aluminum niobium oxide AlNbO4 (F-43m) by AM05 → direction-averaged optical dielectric constant 2.319, long-wavelength index of refraction (isotropic average) 1.523, extraordinary minus ordinary refractive index 0.000
Y-Ir-Sn compound Y3Ir2Sn4 (C2/m) by r2SCAN → total DOS at the Fermi energy calculated with SOC 0.40 per eV per atom
BaV(PO4)2 (C2/m), T/K = 300 by r2SCAN+U → upper cut-off frequency enclosing 50% of the integrated spectral thermal conductivity κ(ω) 101 cm^-1, upper cut-off frequency enclosing 90% of the integrated spectral thermal conductivity κ(ω) 372 cm^-1
yttrium platinum phosphide Y2Pt8P (Amm2) by r2SCAN → zz component of the Y electric-field-gradient tensor in its principal axis system 4.14 ×10²¹ V/m², EFG asymmetry (Y) 0.05, zz component of the P electric-field-gradient tensor in its principal axis system 4.33 ×10²¹ V/m², EFG asymmetry (P) 0.46
RaTiGe3O9 (P-6c2) by r2SCAN → number of electrons in occupied 3d states per Ti atom 1.9, mean energy of the filled titanium 3d states measured from the valence band edge -2.97 eV, number of electrons in occupied 4s states per Ge atom 0.5, mean energy of the filled germanium 4s states measured from the valence band edge -7.17 eV, number of electrons in occupied 4p states per Ge atom 1.0, mean energy of the filled germanium 4p states measured from the valence band edge -4.02 eV
Ba-Ir-Pd-Sn compound Ba2IrPd3Sn4 (P-4m2) by r2SCAN → E_form -0.67 eV/atom
La-Sn compound LaSn (Cmcm) by PBEsol+SOC → bulk resistivity at room temperature 52.0 uOhm cm
Be2NiAl2GeO8 (Pmc2_1) by r2SCAN+U → volume per atom 8.6 Å³/atom
AgIn3P2Te2 (P-4m2), T/K = 300 by r2SCAN+rVV10 → median group velocity v_g of the heat carriers in the direction of maximum thermal conductivity 1.1 km s⁻¹, median phonon scattering time for heat-carrying modes in the direction of best heat conduction 11 ps
Bi4Se5S (C2/m) by r2SCAN+rVV10 (remark: has imaginary modes) → wavenumber of the most imaginary phonon mode -47 cm^-1, maximum phonon wavenumber 220 cm^-1, highest zone-center longitudinal optical phonon frequency 215 cm^-1
indium gallium aluminum arsenide In3Ga2Al2As7 (R3m) by r2SCAN → wavenumber of the lowest-lying optical phonon at the Brillouin zone centre (negative if imaginary) 30.57 cm^-1
rubidium lithium antimonide RbLi2Sb (Pmmn) by r2SCAN+rVV10 shifted to the HSE06 gap → calculated optical absorption onset relative to E_g 0.54 eV, direct absorption edge (α = 10 μm⁻¹) 2.51 eV, direct contribution to the absorption coefficient at 589 nm 2.1 per μm, ideal PCE at 0.5 μm absorber thickness (direct transitions only) 19.8 %
scheelite HfGeO4 by r2SCAN → shear elastic modulus 104 GPa, Young modulus 272 GPa, ν 0.31, ρ 8.44 g/cm^3, bulk modulus (K) 235 GPa, Ranganathan–Ostoja-Starzewski anisotropy index 0.30; vs observed: bulk modulus = 242 GPa (high-pressure angle-dispersive powder X-ray diffraction)
In3GaTeSe2S (Pm) by r2SCAN+D3(BJ) → hole eff. mass (directional harmonic avg.) 0.271 m_e, shear modulus (VRH average) 15.36 GPa, E_VRH 38.93 GPa, enthalpy of mixing ΔH_mix from the Pm end members In4TeSe2S and Ga4TeSe2S -0.239 meV atom⁻¹, VRH Poisson's ratio 0.267
Al2LaPtGa (I4mm) by PET-MAD-S 1.6 (machine-learned potential) → shear modulus (VRH average) 38.31 GPa, E_VRH 98.94 GPa, C11 124.7 GPa, C12 38.57 GPa, C13 65.03 GPa, C33 130.9 GPa
strontium calcium copper oxide Sr3CaCu4O8 (Pmmm) by r2SCAN → elastic constant C44 119 GPa, elastic constant C55 48.5 GPa, elastic constant C66 52.7 GPa